First-principles data

Formula; Space group; System; experiment; Functional; Result
W2MoGe3Si3; Cm; neutral Ge vacancy (next to 2 Ge, 2 Mo, 3 Si and 3 W), 27-atom cell; -; r2SCAN+rVV10; electronic density of states near the Fermi level (within about 0.4 eV) 0.329 states/eV per atom
Ti₂V₃Fe; #166; -; -; PBEsol; "electronic density of states near the Fermi level (within about 0.4 eV) 1.055 states/eV per atom; G_H 64.02 GPa; VRH Young's modulus 172.2 GPa; elastic modulus C11 259.3 GPa; elastic modulus C12 131.3 GPa; elastic modulus C13 154.9 GPa"
Ba₃Zn; #123; -; -; WC; electronic density of states near the Fermi level (within about 0.4 eV) 1.030 states/eV per atom
dicalcium ruthenate; #64; at 12 GPa; Ca2RuO4 (S-Pbca (insulating)) at ambient pressure: ordered moment = 1.3 μB (for Ru, neutron powder diffraction); r2SCAN; "electronic density of states near the Fermi level (within about 0.4 eV) 0.207 states/eV per atom; spin polarisation near the Fermi level -57.43 %; highest spin moment of any atom 1.429 μB"